DFT results

PBEsol+DMFT run on Ni3PtCa2P4 (space group P-4m2) finished: Sommerfeld coefficient γ = 14.27 mJ/(mol K²)
PBEsol+DMFT run on NiSr2O3Cl (space group P4/nmm), (100) slab, slab thickness = 5.7 Å finished: Sommerfeld coefficient γ = 32.998 mJ/(mol K²)
PBEsol+DMFT run on Ga2TiMg (space group P4/mmm), ε_[001] = +1.6%, uniaxial finished: Sommerfeld coefficient γ = 4.384 mJ/(mol K²)
PBEsol+DMFT run on Cu3PdPt (space group Imm2) finished: Sommerfeld coefficient γ = 4.860 mJ/(mol K²)
PBEsol+DMFT run on CoIrMo4Si2 (space group P-4m2) finished: Sommerfeld coefficient γ = 22.248 mJ/(mol K²)
PBEsol+DMFT run on AlFeHf2 (space group P4/mmm) finished: Sommerfeld coefficient γ = 17.584 mJ/(mol K²)
PBEsol+DMFT run on MoW2Ta (space group P4mm), (110) slab, slab thickness = 4.5 Å finished: Sommerfeld coefficient γ = 12.460 mJ/(mol K²)
PBEsol+DMFT run on VRu2WN4 (space group P3m1) finished: Sommerfeld coefficient γ = 17.952 mJ/(mol K²)
PBEsol+DMFT run on Cu4AgCo (space group P4mm) finished: Sommerfeld coefficient γ = 58.494 mJ/(mol K²)
PBEsol+DMFT run on CoMn (space group Cmmm) (remark: not the ground state) finished: Sommerfeld coefficient γ = 20.86 mJ/(mol K²)
PBEsol+DMFT run on Al2CrV3C2 (space group P3m1), (11-20) slab, slab thickness = 4.3 Å finished: Sommerfeld coefficient γ = 13.432 mJ/(mol K²)
PBEsol+DMFT run on Ruddlesden-Popper MoSr2O4, +3.6% [110]/[001] shear strain finished: Sommerfeld coefficient γ = 11.844 mJ/(mol K²) [experiment: MoSr2O4 (I4/mmm): Sommerfeld coefficient 11.97 mJ/(mol K²) (below 10 K, by heat-pulse calorimetry, on a polycrystal)]
PBEsol+DMFT run on CoWAs2 (space group P63/mmc), on the lattice of CoWP2 finished: Sommerfeld coefficient γ = 5.028 mJ/(mol K²)
PBEsol+DMFT run on ScTi2Zn6 (space group P6/mmm), (10-10) surface, 6.4 Å film finished: Sommerfeld coefficient γ = 33.237 mJ/(mol K²)
PBEsol+DMFT run on Al4FeMn (space group P4/mmm) finished: Sommerfeld coefficient γ = 32.772 mJ/(mol K²)
PBEsol+DMFT run on MgRh5 (space group Cmmm) finished: Sommerfeld coefficient γ = 23.526 mJ/(mol K²)
PBEsol+DMFT run on Ir5Co (space group P-62m), (10-10) surface, 16.1 Å film (remark: not the ground state) finished: Sommerfeld coefficient γ = 25.842 mJ/(mol K²)
PBEsol+DMFT run on Sn2Co4Mo3 (space group P-3m1) finished: Sommerfeld coefficient γ = 94.86 mJ/(mol K²)
PBEsol+DMFT run on RhSi (space group C2/m) finished: Sommerfeld coefficient γ = 0.986 mJ/(mol K²)
PBEsol+DMFT run on Cu2CoSn (space group F-43m) finished: Sommerfeld coefficient γ = 10.080 mJ/(mol K²)
PBEsol+DMFT run on CuMn3 (space group Pmmn), -2.25% axial strain along [001] at fixed cross-section finished: Sommerfeld coefficient γ = 19.924 mJ/(mol K²)
PBEsol+DMFT run on Cr4W (space group I4/m), (110) slab, slab thickness = 4.6 Å finished: Sommerfeld coefficient γ = 20.745 mJ/(mol K²)
PBEsol+DMFT run on MoZr (space group P4/nmm) finished: Sommerfeld coefficient γ = 4.534 mJ/(mol K²)
PBEsol+DMFT run on Co2W (space group Fd-3m), keeping the TaCo2 lattice finished: Sommerfeld coefficient γ = 18.687 mJ/(mol K²)
PBEsol+DMFT run on Rh2NiAl (space group Fm-3m), (110) surface, 10.4 Å film finished: Sommerfeld coefficient γ = 28.372 mJ/(mol K²)
PBEsol+DMFT run on Al2AgPt2Ru (space group P-4m2) finished: Sommerfeld coefficient γ = 10.002 mJ/(mol K²)
PBEsol+DMFT run on In2Rh (space group I4/mcm), (101) slab, slab thickness = 6.4 Å finished: Sommerfeld coefficient γ = 6.249 mJ/(mol K²)
PBEsol+DMFT run on CuCo3MoTa (space group R3m) finished: Sommerfeld coefficient γ = 41.592 mJ/(mol K²)
PBEsol+DMFT run on Ni2HfB2 (space group I4/mmm) finished: Sommerfeld coefficient γ = 6.250 mJ/(mol K²)
PBEsol+DMFT run on CoPdO2 delafossite finished: Sommerfeld coefficient γ = 1.432 mJ/(mol K²) [experiment: Sommerfeld coefficient 1.28 mJ/(mol K²)]
PBEsol+DMFT run on WZrTiN3 (space group P-6) finished: Sommerfeld coefficient γ = 7.722 mJ/(mol K²)
PBEsol+DMFT run on ordered TiW0.5Mo0.5SSe3 (space group Pmm2), +2% biaxial strain parallel to (010), zero out-of-plane strain finished: Sommerfeld coefficient γ = 9.450 mJ/(mol K²)